Compound & Space group & System & Method & Sommerfeld coefficient γ [mJ/(mol K²)] & measured \\
\hline
tetragonal Cd1 Mo1 Pt2 & P4/mmm & - & PBEsol+DMFT & 5.452 & - \\
tetragonal Al1 Hf1 Pd2 & I4/mmm & - & PBEsol+DMFT & 5.220 & - \\
tetragonal Nb1 Pt1 & P4/mmm & - & PBEsol+DMFT & 3.288 & - \\
Mn2PAs & Pmn21 & - & PBEsol+DMFT & 30.236 & - \\
orthorhombic Ag1 Rh2 Zn3 & Cmmm & - & PBEsol+DMFT & 2.154 & - \\
orthorhombic Si6 Ta1 Ti2 & C222 & (001)-oriented surface, 6.5-Å-thick slab & PBEsol+DMFT & 22.104 & - \\
tetragonal Nb1 Sn2 & I4/mcm & (101)-oriented surface, 4.3-Å-thick slab & PBEsol+DMFT & 5.079 & - \\
tetragonal As1 Cu2 Ni1 S4 & I-42m & - & PBEsol+DMFT & 22.288 & - \\
rhombohedral C3 N1 Nb6 & R3 & - & PBEsol+DMFT & 15.69 & - \\
hexagonal Ni1 Sn1 & P63/mmc & - & PBEsol+DMFT & 2.950 & - \\
hexagonal Mn1 Sb2 Sc3 Zr3 & P-62m & - & PBEsol+DMFT & 41.382 & - \\
hexagonal As1 La2 Ni2 Si1 & P-6m2 & - & PBEsol+DMFT & 8.670 & - \\
trigonal Co1 Ni1 P4 W2 & P-3m1 & [0001]–[1-100] shear strain: +1.5% & PBEsol+DMFT & 7.464 & - \\
tetragonal Co1 Ge2 & I4/mcm & (101)-oriented surface, 3.8-Å-thick slab & PBEsol+DMFT & 9.804 & - \\
orthorhombic Cu4 Ni2 Pt1 Rh1 & Fmm2 & - & PBEsol+DMFT & 40.200 & - \\
cubic Au1 Pd1 Sn1 & F-43m & keeping the AuInSn lattice & PBEsol+DMFT & 3.690 & - \\
orthorhombic Cr1 Ru2 & Pnma & - & PBEsol+DMFT & 4.584 & - \\
tetragonal Hf1 Mn2 P2 & I4/mmm & - & PBEsol+DMFT & 10.470 & - \\
body-centered cubic Nb & - & - & PBEsol+DMFT & 3.867 & Sommerfeld coefficient 7.8 mJ/(mol K²) (normal state, critically selected value, low-temperature calorimetry) \\
orthorhombic Co1 Si1 & Immm & - & PBEsol+DMFT & 4.502 & Co1 Si1 (P213): Sommerfeld coefficient 1 mJ/(mol K²) (at a low temperature, from the heat capacity, on a single crystal) \\
Al1 Au2 Ti1 & - & (110)-oriented film, ~9 Å thick & PBEsol+DMFT & 23.280 & - \\
G-phase MnAl12 & - & uniaxial strain ∥ [111]: -1.5% & PBEsol+DMFT & 7.63 & - \\
monoclinic Co1 Ir1 Ta10 & C2/m & - & PBEsol+DMFT & 25.60 & - \\
Fe3GaN & Cmcm & - & PBEsol+DMFT & 99.30 & - \\